With HSE06, we obtain for KHf2N3 [Cmcm] a calculated smallest valence-to-conduction band separation at the same k-point of 1.74 eV, a calculated band gap with SOC of 1.71 eV and a calculated direct band gap with SOC of 1.71 eV. With r²SCAN+rVV10, we obtain for Cs3Ge2Br5Cl2 [I4/mmm] an energy above the convex hull of 24 meV per atom, a cohesive energy of 3.16 eV per atom and a density of 4.02 g/cc. With HSE06, we obtain for CdPtSn2O6 [Cmmm] a calculated band-gap energy of 0.18 eV. Calculations on Sr2IrCu3Ge4 [P-4m2] with r2SCAN yield an interband imaginary permittivity ε″ at 0.5 eV of 52, an interband imaginary permittivity ε″ at 0.75 eV of 31, an interband imaginary permittivity ε″ at 1 eV of 42, an interband imaginary permittivity ε″ at 1.25 eV of 32, an interband imaginary permittivity ε″ at 1.5 eV of 18 and an interband imaginary permittivity ε″ at 2 eV of 9.5. With HSE06+SOC, we obtain for holes in La3SbS6 [Cmc2_1] a 900 K Seebeck coefficient when doped to 1e+18 carriers per cubic centimeter of 735 μV/K, a 900 K Seebeck coefficient when doped to 1e+19 carriers per cubic centimeter of 537 μV/K, a 900 K Seebeck coefficient when doped to 1e+20 carriers per cubic centimeter of 338 μV/K and a 900 K Seebeck coefficient when doped to 1e+21 carriers per cubic centimeter of 130 μV/K. With PBEsol, we obtain for triclinic CaGe2O5 (at 3 GPa) an atomic volume of 11.2 Å³/atom. Measurements on CaGe2O5 (P-1) at ambient pressure find a volume of 11.35 Å³/atom (diffraction). With strained cells' levels (r²SCAN, without spin-orbit coupling), we obtain for Ga2SiTe [I-42d] a deformation potential Ξ of the conduction band of 2.5 eV. Calculations on an Al substitutional on Ge (Al(Ge)) in Zn2GeSiP4 [I-4] (in the growth that favours it most) with r²SCAN with HSE06 band edges yield a formation energy for E_F in the middle of the band gap of 0.00 eV. Calculations on PtFe2Ni [R-3m] with LDA (VWN) yield a magnetization M of 1.58 μB/atom. Calculations on CaZnCo2F8 [Cmmm] (at 300 K) with r²SCAN+U yield a frequency ω at which the normalized cumulative κ_L of 100 nm grains reaches 50% of 91 cm^-1 and a frequency ω at which the normalized cumulative κ_L of 100 nm grains reaches 90% of 232 cm^-1. Calculations on BaCN2 [R-3m] with r2SCAN yield a highest polar LO phonon frequency of 2149 cm^-1. Calculations on Cr2S3 [P-3] with r2SCAN yield a μ_0M_s of 0.20 T. Calculations on Hf2FeGa [P4/mmm] with r2SCAN yield an average net Bader charge per Hf atom of 1.17 e, an average net Bader charge per Fe atom of -1.16 e and an average net Bader charge per Ga atom of -1.19 e. Calculations on RbKZnSn [P21/m] with r2SCAN yield a ΔE_f of -0.24 eV per atom. With r2SCAN, we obtain for Ca3Ag2Au2 [Cmmm] an electric field gradient V_zz at Ag of -9.94 ×10²¹ V/m² and an electric field gradient asymmetry η at the silver nucleus of 0.19. With r2SCAN, we obtain for Ca2AgIn5 [Cmcm] an electric field gradient V_zz at Ag of 8.67 ×10²¹ V/m² and an electric field gradient asymmetry η at the silver nucleus of 0.06. With LDA, we obtain for Mo4TaN4 [I4/m] a calculated band-gap energy of 0.00 eV. Calculations on CdBe5S5Se [P3m1] with r²SCAN+D3(BJ) yield a mean high-frequency relative permittivity of 5.233, an orientationally averaged refractive index in the long-wavelength limit of 2.288 and a double refraction (n_e − n_o) of 0.068. Calculations on Tl2SnCl6 [Fm-3m] with r²SCAN+SOC yield an energy separation of the spin-split valence bands of 0.00 meV, a coefficient α of the SOC-induced valence-band spin splitting of 0.00 eV Å, a conduction-band spin splitting of 0.00 meV and a conduction-band spin-splitting coefficient α of 0.00 eV Å. Calculations on C8H26O4Pt2 [P-1] with r²SCAN+rVV10 yield an energy above the convex hull of 181 meV per atom, a cohesive energy of 3.94 eV per atom, a density of 2.96 g/cc and a formation enthalpy with spin-orbit coupling of -0.284 eV per atom. Calculations on K5Fe7O13 [F23] with r²SCAN+U yield a calculated smallest valence-to-conduction band separation at the same k-point of 2.70 eV. With r²SCAN+rVV10, we obtain for KTlO [C2/m] a vibrational free energy at 50 K of 30 meV per atom, a vibrational free energy at 100 K of 25 meV per atom, a vibrational free energy at 200 K of 2 meV per atom, a vibrational free energy at 298 K of -31 meV per atom, a vibrational free energy at 600 K of -176 meV per atom and a vibrational free energy at 1000 K of -427 meV per atom. Calculations on In3Al2P3As2 [R3m] (at 3 GPa) with rSCAN yield a calculated minimum direct energy gap of 1.321 eV. With r²SCAN+SOC, we obtain for Ag2GeO3 [P212121] (remark: The undoped crystal's own electrons and holes change the coefficient by 10 μV/K or more up to 10¹⁹ per cm³ at 600 K and up to 10²⁰ at 900 K, and the second set's often at heavier doping and lower temperature too. Those values, of which some even have their sign reversed, hang on the gap, and on giving electrons and holes the same relaxation time. r2SCAN usually makes a gap too narrow. HSE06 gives these bands a gap of 1.29 eV) an intrinsic S_aa(600 K) of -270 μV/K, an intrinsic S_aa(900 K) of -230 μV/K, a S_b (undoped, 600 K) of -218 μV/K and a S_b (undoped, 900 K) of -202 μV/K. Calculations on a neutral O vacancy (V(O)) in CaPtSiO5 [Pbam] with r2SCAN yield a change in total cell magnetization due to one vacancy of 0.00 μ_B. Calculations on La2Cu4ZnSi3 [P-4m2] with HSE06 yield a calculated band-gap energy of 0.00 eV. Calculations on Ba2IrAuC [P4/mmm] with HSE06 yield a calculated band-gap energy of 0.00 eV. With r2SCAN, we obtain for Zr6CuBi2 [P-62m] a Zr root mean square displacement (1D RMSD) at 0 K of 0.037 Å, a Cu root mean square displacement (1D RMSD) at 0 K of 0.043 Å and a Bi root mean square displacement (1D RMSD) at 0 K of 0.030 Å. Calculations on gamma-orthorhombic B (at 600 K) with r2SCAN yield an ω at 50% κ_ph accumulation of 171 cm^-1 and an ω at 90% κ_ph accumulation of 419 cm^-1. Calculations on BaGe6N8 [Imm2] with r2SCAN yield an rms vibrational amplitude of N in the a direction at 298 K of 0.080 Å, an rms vibrational amplitude of N in the b direction at 298 K of 0.084 Å and a r.m.s. amplitude of thermal vibration of N along the c-axis at T = 298 K of 0.076 Å. With LDA, we obtain for ZnO [P3m1] a CBM effective mass of 0.13 m_0. Experimentally, ZnO (hexagonal, P63mc) has an electron mass of 0.27 m_e (300 K). With r2SCAN, we obtain for IrPt2Zn8 [Immm] a real relative permittivity (n² − k²) at 633 nm of -3.8 and an imaginary permittivity ε″ at 633 nm of 18.